First-principles data

vacancy-ordered double perovskite cesium hexabromostannate; PBEsol; softest optical mode frequency at q = 0 (negative if unstable): 30.31 1/cm; ne − no: 0.000
Zn3AuCo2 in Cmmm, No. 65; r2SCAN; elastic tensor component C11: 189 GPa; elastic tensor component C12: 116 GPa; elastic tensor component C13: 132 GPa; elastic tensor component C22: 192 GPa; elastic tensor component C23: 118 GPa; elastic tensor component C33: 180 GPa
W2CuYO8 in P-1, No. 2, point defect Nb_W; r2SCAN with HSE06 band edges (remark: further charges may be stable); spectral width of the emission at T = 300 K (e⁻ capture, initial q = 0): 0.41 eV
CdMgLi2N2 in R3m, No. 160, with the lattice vectors of Li2MgZnN2; PBEsol; computed electronic band gap: 0.93 eV
Ti2V2Co in I4/mmm; r2SCAN; K0: 158 GPa
Zn4SeS3 in R3m, S on Zn's site, site 3a at 0 0 0.5, in the growth that favours it most; r2SCAN with HSE06 band edges (remark: further charges may be stable); formation energy at the VBM for charge state +2: 2.87 eV; formation energy at the VBM for charge state +1: 2.52 eV; formation energy at the VBM for charge state 0: 2.85 eV; formation energy at the VBM for charge state -1: 4.31 eV; formation energy at the VBM for charge state -2: 5.97 eV
ZnCdSi2P4 in I-4, No. 82; r2SCAN; low-frequency dielectric constant: 11.8
PtPdH6 in R-3, No. 148, (10-10) biaxial strain, ε = +1.6%; r2SCAN; D(E) averaged from about 0.2 eV below to about 0.2 eV above EF: 0.124 states/eV per atom; energy relative to the unstrained structure: 1.016 meV per atom; direction-averaged in-plane stress σip (positive for tension): 1.242 GPa
Mg5AsP7 in Cm, No. 8; PET-OMat-S (machine-learned potential); K0: 60 GPa
NiNa4TeO6 in P-1, No. 2, at T = 300 K; r2SCAN+U; frequency at 50% cumulative lattice thermal conductivity: 78 1/cm; frequency at 90% cumulative lattice thermal conductivity: 224 1/cm
ScSrGe in P4/nmm, No. 129; r2SCAN; imaginary part of the interband dielectric function at 3 eV: 11; imaginary part of the interband dielectric function at 5 eV: 5.3
Zn5Co3 in Fmmm, No. 69; r2SCAN; unscreened plasma frequency: 2.58 eV; Fermi velocity vF (rms): 2.71 ×10⁵ m/s; figure of merit ρ0λ: 22.3 ×10⁻¹⁶ Ω m²; minimum plasma frequency: 2.22 eV; highest plasma frequency ωp in any direction: 2.87 eV; figure of merit ρλ along the optimal transport axis: 19.4 ×10⁻¹⁶ Ω m²
MnCu4S5 in I-4, No. 82; r2SCAN; elastic tensor component C11: 97.5 GPa; elastic tensor component C12: 66.4 GPa; elastic tensor component C13: 74.6 GPa; elastic tensor component C33: 96.2 GPa; elastic tensor component C44: 26.1 GPa; elastic tensor component C66: 20.3 GPa
SnSc2 in Pnma, No. 62; r2SCAN+rVV10; Wad on Mg(0001) (r²SCAN+rVV10): 1.61 J/m²; interface energy with Mg(0001) (r2SCAN+rVV10): 0.36 J/m²; wetting ratio with the magnesium (0001) surface calculated using r2SCAN with the rVV10 van der Waals correction: 1.136
α-MoO3 in Pnma; DSH; computed electronic band gap: 3.88 eV; vs lab value: band gap = 3.2 eV (orthorhombic alpha-MoO3)
Sc2SiS in R-3m, No. 166, electron transport; r2SCAN + SOC (remark: The undoped crystal's own electrons and holes change the coefficient by 10 μV/K or more up to 10²¹ per cm³ at 300 K, up to 10²¹ at 600 K and up to 10²¹ at 900 K, and the second set's often at heavier doping and lower temperature too. Those values hang on the overlap, and on giving electrons and holes the same relaxation time. r2SCAN can close a real gap. HSE06 gives these bands no gap); thermopower at 900 K for a doping level of 1e+18 cm⁻³: -16 μV K⁻¹; thermopower at 900 K for a doping level of 1e+19 cm⁻³: -16 μV K⁻¹; thermopower at 900 K for a doping level of 1e+20 cm⁻³: -17 μV K⁻¹; thermopower at 900 K for a doping level of 1e+21 cm⁻³: -20 μV K⁻¹
Al2SrGeO6 in C2/c, No. 15, point defect Li_Sr; DD-RSH-CAM (remark: further charges may be stable); E(−/0) - E_VBM: 2.65 eV; E_CBM - E(−/0): 5.48 eV
Pd6TaTe in P4/mmm, No. 123, neutral point defect V_Pd (next to 8 Pd, 2 Ta and 2 Te), supercell of 32 atoms; r2SCAN+SOC; D(E) averaged from about 0.4 eV below to about 0.4 eV above EF: 0.478 states/eV per atom
Fe2(C2O4)(HPO4)2·4H2O in P21/c, No. 14; r2SCAN+U+rVV10; shear modulus: 21.9 GPa; Young modulus: 55.7 GPa; Poisson's ratio σ: 0.27; crystallographic density Dx: 2.57 g/cm^3; K: 39.6 GPa; universal anisotropy index A^U: 1.1
GaCu2Pt5Y2 in P4/mbm, No. 127; r2SCAN; principal component of the electric field gradient at the gallium site: -0.41 ×10²¹ V/m²; Ga-site field-gradient asymmetry parameter: 0.00; Ga quadrupolar coupling constant CQ (absolute value): 1.69 MHz; maximum gallium nuclear quadrupole resonance (NQR) frequency: 0.847 MHz
La2Ir2Ge2C in C2/m; HSE06; computed electronic band gap: 0.00 eV
Rb4Zn3F10 in I4/mmm; a hybrid's calculation of manganese's light (HSE06 ΔSCF on r2SCAN+U's structure, scaled to measurement); Mn²⁺ emission energy: 2.199 eV
Li4ON2 in Imm2, No. 44; r2SCAN; logarithmic average phonon frequency ω_log: 39.9 meV; r2SCAN product λ⟨ω²⟩ of EPC constant and mean square phonon frequency: 672 meV²
GaAlAg2Se4 in I-4, No. 82; HSE06@PBE; computed electronic band gap: 1.78 eV